DFT results

| formula | symmetry | system | theory | remark | result | experimental value |
|---|---|---|---|---|---|---|
| K2TlRhBr6 | R-3, rhombohedral | - | r2SCAN+rVV10 | - | rhodium electric field gradient (V_zz) -0.81 ×10²¹ V/m²; asymmetry parameter of the electric field gradient at Rh 0.00; bromine electric field gradient (V_zz) 39.0 ×10²¹ V/m²; asymmetry parameter of the electric field gradient at Br 0.01; absolute value of the nuclear quadrupole coupling constant of bromine 291 MHz; highest-frequency Br NQR line 146 MHz | - |
| Na3B20 | Cmmm | - | r2SCAN | - | square root of the a-axis mean-square displacement of Na at 298 K 0.125 angstrom; rms vibrational amplitude of Na in the b direction at 298 K 0.126 angstrom; 298 K rms displacement ⟨u_c²⟩^(1/2) of sodium atoms 0.115 angstrom; square root of the a-axis mean-square displacement of B at 298 K 0.063 angstrom; rms vibrational amplitude of B in the b direction at 298 K 0.062 angstrom; 298 K rms displacement ⟨u_c²⟩^(1/2) of boron atoms 0.071 angstrom | - |
| Mg2SiO4 | Fd-3m | +3% uniaxial strain along [111] | PBEsol | - | lowest ω_opt(Γ) (< 0 if imaginary) 192.6 cm-1; lattice thermal conductivity at room temperature, averaged over x, y and z 24.90 W/m-K; κ_L perpendicular to c at room temperature 25.26 W/m-K; phonon thermal conductivity along the c-axis at room temperature 24.19 W/m-K; average κ_L at room temperature (isotopically pure) 25.52 W/m-K | unstrained Mg2SiO4 (forsterite, Pnma): thermal conductivity 5.06 W/(m K) (293 K), thermal conductivity 3.336 W/(m K) (ceramic), thermal conductivity 5.15 W/(m K) (295 K) |
| CaMgCo2Si2 | P-3m1, trigonal | - | SCAN+rVV10 | doubtful: the average over energy may be far from the value at the Fermi level itself, and can even change the other way | electronic DOS in a window of about ±0.2 eV centered on the Fermi energy 0.356 states/eV per atom; spin polarisation in the vicinity of the Fermi level 14.51 % | - |
| Ca2Ag7Al3 | P2/m, monoclinic | - | r2SCAN | - | unscreened Drude ħω_p 5.60 eV; lowest of the three principal unscreened plasma energies 4.40 eV; lowest plasmon energy 8.80 eV; Q_LSP (−ε′/ε″) at 633 nm 1.3; solar absorptivity of the opaque material 27 %; T_lum (film thickness 10 nm) 44 % | - |
| Pt5Zn4Ga (101) | P4/mmm, tetragonal | 5.6 Å film | HSE06 | - | electronic DOS in a window of about ±0.2 eV centered on the Fermi energy 0.239 states/eV per atom | - |
| rock salt YbS (100) | Fm-3m, cubic | outermost layer YbS, subsurface YbS | r2SCAN | - | work function 2.4 eV | - |
| Na2CaPuBr8 | P2/m, monoclinic | - | r2SCAN+rVV10 shifted to the HSE06 gap | - | refractive index in the long-wavelength limit 1.93; clamped-ion dielectric permittivity ε(∞) 3.71; 589 nm refractive index 1.94; optical anisotropy Δn in the long-wavelength limit 0.057; double refraction for 589 nm light 0.301; lowest photon energy with direct absorption coefficient α_dir ≥ 1 μm⁻¹ 1.40 eV | - |
| CuScSnSe3 | P2_1/m, monoclinic | - | HSE06 | - | theoretical energy band gap 1.4 eV | - |
| Tb3CuSiS7 | P6_3, hexagonal | at 600 K | r2SCAN | - | κ_L along a in a single 100 nm grain 0.88 W/m-K; intragranular κ_lat along the b axis (grain size 100 nm) 0.88 W/m-K; lattice thermal conductivity along the c axis within a single 100 nm grain 1.1 W/m-K | - |
| Na8Si7O18 | R-3m | - | r2SCAN | - | clamped-ion dielectric permittivity ε(∞) 2.53; wavenumber of the softest optical phonon 70 cm-1; frequency of the highest optical mode at the Γ point (LO–TO splitting included) 1181 cm-1; reciprocal effective permittivity for polarons (1/ε∞ − 1/ε0) 0.2668 | - |
| Cs2CdThO4 | P2/m, monoclinic | - | HSE06 | - | theoretical E_g (direct) 3.97 eV; theoretical electronic band gap E_g with SOC included 3.52 eV; theoretical direct band gap with SOC 3.95 eV | - |
| Ta2VO6 | P4_2/mnm, tetragonal | - | r2SCAN+U shifted to the HSE06 gap | - | refractive index in the long-wavelength limit 2.44; clamped-ion dielectric permittivity ε(∞) 5.96; 589 nm refractive index 2.82; optical anisotropy Δn in the long-wavelength limit 0.163; double refraction for 589 nm light 0.577; lowest photon energy with direct absorption coefficient α_dir ≥ 1 μm⁻¹ 1.76 eV | - |
| WCrIr6 | P4/mmm, tetragonal | - | r2SCAN with spin–orbit coupling | - | orbital magnetic moment of tungsten with spins along c -0.014 Bohr magnetons; orbital magnetic moment of chromium with spins along c 0.067 Bohr magnetons; W orbital magnetic moment (spin quantization axis along a) -0.026 Bohr magnetons; Cr orbital magnetic moment (spin quantization axis along a) 0.062 Bohr magnetons | - |
| CuAu-ordered CuAlSe2 | - | -0.8% uniaxial strain along [110] | LDA | - | cell volume per atom 20 Å³/atom | unstrained CuAlSe2 (I-42d): volume 21.54 Å³/atom (diffraction) |
| Ni2Pt3Zn (100) | P4/mmm, tetragonal | outermost layer a half-occupied layer of Pt, subsurface Ni2Zn | r2SCAN | - | tensile surface stress τ averaged over in-plane directions 0.7 N/m | - |
| Mg4Nb2O9 | P-3c1, trigonal | - | HSE06 | - | κ_ph(300 K) along a from HSE06 Boltzmann transport calculations 6.92 W/m-K; BTE-calculated LTC along the b axis at room temperature using HSE06 6.92 W/m-K; lattice thermal cond. κ_latt ∥ c (T = 300 K, HSE06, Boltzmann eq.) 7.47 W/m-K; phonon MFP at 50% of cumulative κ_L at room temperature from the HSE06 Boltzmann transport equation 41.1 nm; mean lattice contribution to the thermal conductivity at room temperature with all elements monoisotopic (Boltzmann equation, HSE06) 7.16 W/m-K; fractional four-phonon scattering rate Γ_4/Γ_tot of heat-carrying phonons at room temperature from the HSE06 Boltzmann transport equation (BTE) 5.8 % | - |
| Ag5Au5Sn2 | C2/m, monoclinic | - | r2SCAN | - | plasma frequency 6.19 eV; root-mean-square Fermi velocity 9.62 ×10⁵ m/s; λ × ρ_0 12.9 ×10⁻¹⁶ Ω m²; plasma frequency along the direction where it is lowest 5.79 eV; maximum Drude plasma frequency 6.51 eV; figure of merit ρλ along the optimal transport axis 12.0 ×10⁻¹⁶ Ω m² | - |
| AgCuMgSnTe4 | I-4, tetragonal | -1% uniaxial strain along [001] | LDA | - | strain-induced change in total energy 0.279 meV/atom; uniaxial stress (+ tensile, − compressive) -0.291 GPa | - |
| CdO | Fm-3m, cubic | - | revPBE | the same as without the splitting, since it is a metal in revPBE | frequency of the highest optical mode at Γ with LO–TO splitting 213 cm-1 | zone-centre LO phonon 527 cm⁻¹ (cubic) |
| Se2F | P1 | - | r2SCAN+rVV10 | - | E_hull 96 meV/atom; cohesive energy per atom 2.76 eV atom⁻¹; D_calc 4.43 g/cc | - |
| orthorhombic SrZrO3 | Pnma, orthorhombic | lithium-on-strontium substitution | r2SCAN with HSE06 band edges | - | E(-1/0) - E_VBM 0.85 eV; E_CBM - E(-1/0) 4.46 eV | - |
| Sr2Rh3Ir2B4 | Fmmm, orthorhombic | - | r2SCAN | - | ⟨V_Bader⟩(Sr) 16.4 Å³; ⟨V_Bader⟩(Rh) 17.3 Å³; ⟨V_Bader⟩(Ir) 19.0 Å³; ⟨V_Bader⟩(B) 8.8 Å³ | - |
| CrFe5Tl2 | I4/mmm, tetragonal | - | PBEsol | - | net spin moment 1.4 μB per atom | - |